Calculated properties

## CuMg₂InSe₄ in Cm, no. 8
r²SCAN+rVV10 results
rms displacement of In along the a axis at 298 K: 0.130 angstrom
rms vibrational amplitude of In in the b direction at 298 K: 0.124 angstrom
u_rms of In along c at 298 K: 0.130 angstrom
rms displacement of Se along the a axis at 298 K: 0.126 angstrom
rms vibrational amplitude of Se in the b direction at 298 K: 0.121 angstrom
u_rms of Se along c at 298 K: 0.128 angstrom

## ordered Mg₀.₂₅Hg₀.₇₅Te in Pmn2₁, no. 31, (010) surface, top layer MgHgTe₂, then Hg₂Te₂, from the bulk band edges
r²SCAN+rVV10 results
VBM depth below vacuum: 5.2 eV

## W12SiB6 in Im-3
r²SCAN results
absorption cross section per particle volume (C_abs/V) for a small sphere immersed in water, 400 to 700 nm: 10 μm²/μm³
absorption cross section per particle volume (C_abs/V) for a small sphere immersed in water, 700 to 1350 nm: 4.1 μm²/μm³

## KAgPtF₆ in P312, no. 149, at the lattice parameters of RbAgPtF₆
GGA-PBEsol results
softest optical mode frequency at q = 0 (negative if unstable): 37.77 cm⁻¹
relative permittivity εr (electronic contribution, averaged over directions): 2.359
isotropically averaged refractive index n(λ → ∞): 1.536
signed birefringence (nε − nω): -0.174

## BaSnNbN₃ in P2₁/c, no. 14
r²SCAN results
V/N: 20 A^3/atom

## Ba₃Pd₃Ga₈ in Immm, no. 71
r²SCAN results
ωp: 3.17 eV
root-mean-square Fermi velocity: 5.98 ×10⁵ m/s
resistivity–mean free path product (ρλ): 31.3 ×10⁻¹⁶ Ω m²
lowest Drude plasma frequency: 2.69 eV
maximum plasma frequency: 3.51 eV
ρλ product along the best axis: 23.9 ×10⁻¹⁶ Ω m²

## hexagonal LaCu₂(101̄1) on a tetragonal BiOCl(001) substrate
r²SCAN+rVV10 results
minimum atom–atom distance between film and substrate: 2.95 angstrom

## BiGaTeO₆ in P312, no. 149, p-type transport
r²SCAN + spin-orbit coupling results
(PF/τ)_max (300 K): 6.5 ×10¹⁰ W/(m K² s)
(PF/τ)_max (600 K): 26 ×10¹⁰ W/(m K² s)
(PF/τ)_max (900 K): 51 ×10¹⁰ W/(m K² s)

## Ge₃TeSe₂ in P3m1, no. 156
r²SCAN+rVV10 shifted to the HSE06 gap results
calculated onset–gap separation (E_onset − E_gap): 0.16 eV
direct-transition absorption onset at α = 10 × 10⁴ cm⁻¹: 1.18 eV
linear absorption coefficient (direct transitions, 589 nm): 74 per μm
η_max of an ideal 0.5 μm thick solar cell (direct transitions only): 19.9 %

## ThSe₂Br₂ in C2/m, no. 12
r²SCAN+rVV10 results
effective hole mass mh parallel to [101]: 0.81 m_0
effective hole mass mh parallel to [101̄]: 4.8 m_0

## WV4 in P-1
PET-OMat-S (machine-learned potential) results
largest normal-mode wavenumber at the simulation cell's Brillouin-zone center: 248.8 cm⁻¹

## Mn3CuAl4 in Pmmm, +1.2% biaxial strain in the (001) plane
GGA-PBEsol results
near-Fermi-level density of states (DOS, window half-width ≈ 0.2 eV): 0.848 states/eV per atom
spin polarisation near the Fermi level: -47.90 %
maximum local spin moment: 1.935 μ_B
strain energy: 3.652 meV/atom
mean in-plane normal stress in the tension-positive convention: 3.854 GPa

## HfO₂ in C2/m, no. 12
r²SCAN results
V/N: 14 A^3/atom
experiment: HfO2 (P21/c): volume 11.53 Å³/atom (diffraction)

## SnGeO2 in P4/nmm, +2% uniaxial strain along [100]
r²SCAN+rVV10 results
strain energy: 0.256 meV/atom
uniaxial normal stress (compression negative): 0.273 GPa

## Ta₃W₂MoN₄ in Amm2, no. 38
r²SCAN results
bulk elastic modulus: 341 GPa

## Ca2Mg3Zn in R-3m
r²SCAN+D4 results
enthalpy of formation: -0.1 eV/atom

## WO(P₂O₇) in C2/m, no. 12
r²SCAN+rVV10 results
maximum phonon frequency: 1373 cm⁻¹
highest long-wavelength LO phonon frequency ωLO: 1372 cm⁻¹
⟨ωph⟩: 518 cm⁻¹
first-moment Debye temperature: 994 K
largest gap in the vibrational density of states (VDOS): 133 cm⁻¹
energy of zero-point lattice vibrations: 96.3 meV/atom

## scheelite LuNbO₄, native O interstitial
HSE06 results
ε(+2/0) − Ev: 0.93 eV
Ec − ε(+2/0): 4.42 eV
ε(0/-2) − Ev: 2.65 eV
Ec − ε(0/-2): 2.70 eV

## Y₂Nb₄Al₃C₃ in C2/c, no. 15
r²SCAN results
product of resistivity and electron mean free path along the least favourable axis: 36.8 ×10⁻¹⁶ Ω m²
spin polarisation of the current: 2 %

## RbNaLiBr₃ in C2/m, no. 12
r²SCAN+rVV10 results
energy above the hull (EAH): 36 meV/atom
cohesive energy Ec: 3.15 eV/atom
density ρ: 3.31 g cm⁻³

## TaVIr₁₀ in Imm2, no. 44, +3.6% (001) biaxial strain
r²SCAN results
near-Fermi-level density of states (DOS, window half-width ≈ 0.4 eV): 0.896 states/eV per atom
strain energy: 67.24 meV/atom
mean in-plane normal stress in the tension-positive convention: 19.24 GPa

## Sr2GaSbO6 in I4/m
r²SCAN+U results
V/N: 12 A^3/atom

## Rb₂RuBr₂Cl₄ in I4/mmm, no. 139
r²SCAN+rVV10 results
NN Ru–Cl separation: 2.33 angstrom
NN Ru–Br separation: 2.50 angstrom
NN Rb–Br separation: 3.53 angstrom

## YSF in R3̄m, no. 166, temperature: 300 K
r²SCAN results
single-grain lattice thermal conductivity κl (a axis, 100 nm grain): 4.8 W/m-K
intragranular κ_lat along the b axis (grain size 100 nm): 4.8 W/m-K
phonon thermal conductivity in the c direction inside one 100 nm grain: 3.3 W/m-K